When BaIn2O4 (Fd-3m) (at 1.5 GPa) is calculated with DSH, the calculated smallest direct gap is 4.494 eV. Experimentally, BaIn2O4 (monoclinic, P21/c) at ambient pressure has a band gap of 2.8 eV (powder, diffuse reflectance).

When K3Na4Hg4 (Immm) is calculated with DFT-r2SCAN, the daylight through a 10 nm film is 61 %, the width of hyperbolic range is 0.00 eV and the mean interband ε2 from 800 to 2500 nm is 27.